| Compound | Space group | Case | Functional | Remark | Calculated band gap [eV] | measured |
|---|---|---|---|---|---|---|
| hexagonal MoP | P-6m2 | at a pressure of 6 GPa | AM05 | - | 0.00 | MoP (P-6m2) at ambient pressure: band gap 0 eV (a metal, no gap) |
| monoclinic WSeBr<sub>4</sub> | P2<sub>1</sub> | - | HSE06 | - | 2.02 | - |
| tetragonal ordered Zr<sub>0.75</sub>Ti<sub>0.25</sub>O<sub>2</sub> | I-42m | - | PBE | - | 3.44 | - |
| cubic SnPtZr | F-43m | - | HSE06 | - | 1.32 | - |
| WO2(TeO3) | C2 | - | an optimally tuned hybrid with spin-orbit coupling | - | 4.67 | - |
| cubic AlNb<sub>12</sub>SiSb<sub>2</sub> | Fm-3 | - | PBEsol | - | 0.00 | - |
| α-GeTe | R3m | - | GW (G₀W₀@PBE) | - | 0.38 | optical gap 0.8 eV (crystalline, approximate absorption edge, probably Burstein-shifted above the true gap) |
| tetragonal BaSO<sub>4</sub> | I4<sub>1</sub>/amd | - | DD-r2SCANH with spin-orbit coupling | - | 9.65 | - |
| monoclinic CdBiSe<sub>2</sub>Cl | C2/m | - | HSE06 | - | 1.99 | - |
| monoclinic BiSrO<sub>2</sub>I | P2<sub>1</sub>/m | - | r2SCAN+rVV10 | - | 3.56 | - |
| monoclinic YLa<sub>5</sub>F<sub>18</sub> | C2 | - | HSE06 | - | 9.77 | - |
| rhombohedral HoGa<sub>3</sub>B<sub>4</sub>O<sub>12</sub> | R32 | - | r2SCAN | 4f levels left out | 5.55 | - |